1. Ag5In6 in #12: DFT (r2SCAN) calculated band gap 0.00 eV
2. La3RuZn2 in #123: MACE-MPA-0 (machine-learned potential) volume 25.2 Å³ per atom
3. C16H18Cl2N2O10Pd in #2: r2SCAN+rVV10 quadrupole coupling size (Cl) 33.4 MHz, highest NQR line (Cl) 17.1 MHz
4. ScW4Mo5 in #123: DFT (r2SCAN) states at the Fermi level per eV per atom of its element (Sc 3d) 0.67, states at the Fermi level per eV per atom of its element (W 5d) 0.24, states at the Fermi level per eV per atom of its element (Mo 4d) 0.49
5. Ba2LaSbO6 in #148: r2SCAN shifted to the HSE06 gap refractive index at long wavelengths 1.94, electronic permittivity 3.76, refractive index at 589 nm 1.97, birefringence at long wavelengths 0.018, birefringence at 589 nm 0.019, Abbe number 43
6. W4Mn3 in P6/mmm: DFT (r2SCAN) permittivity at 633 nm (ε1) -0.78, permittivity at 633 nm (ε2) 30
7. Ge (111)/YCu2 interface: r2SCAN with HSE06 band edges (remark: this method failed its lab check) electron barrier 0.52 eV, hole barrier 0.14 eV
8. ZrNBr/WS2 van der Waals heterostructure: HSE06 with r2SCAN's spin-orbit shift calculated lower sheet's gap 2.044 eV, calculated upper sheet's gap 2.579 eV
9. Ba3PbUS6 in R-3c: r2SCAN+rVV10 electron density of states mass 16 m_e, effective density of conduction states at 300 K 1.6e+21 per cm³, distance to the next conduction band of its spin 0.00 eV, hole density of states mass 16 m_e, effective density of valence states at 300 K 1.6e+21 per cm³, distance to the next valence band of its spin 0.00 eV
10. VSn2Se6 in #12, uniaxial strain ε = +2% along [010]: r2SCAN+D3(BJ) volume 24.3 Å³ per atom
11. Ga2AlP3 in P3m1, (01-14) surface: DFT (r2SCAN) surface energy 0.96 J/m²
12. Hf4C2SbS in #187: DFT (r2SCAN) elastic constant (C11) 249 GPa, elastic constant (C12) 121 GPa, elastic constant (C13) 117 GPa, elastic constant (C33) 298 GPa, elastic constant (C44) 129 GPa
13. Ir (111) on Ta5N6 (0001): r2SCAN+rVV10 work of separation 3.70 J/m², shortest distance across 2.71 Å, contact potential 1.65 eV
14. a-Ta2O5 deposited on 4H-SiC: DFT (r2SCAN) (remark: a learned potential made the glass) insulator density 6.855 g/cm³, insulator's optical permittivity 3.909
15. Sr2Ca5Sn3N2 in Cmmm: hybrid DFT (HSE06) calculated band gap 0.00 eV
16. CoPd in #221: SCAN density of states within about 0.2 eV of the Fermi level 0.647 states/eV per atom, mean Fermi velocity 4.468 10⁵ m/s, spin polarisation near the Fermi level -74.15 %, largest spin moment on one atom 2.125 μB; vs experiment: Co0.5Pd0.5 (alloy, Fm-3m): ordered moment 1.97 μB (for Co, magnetic diffuse neutron scattering)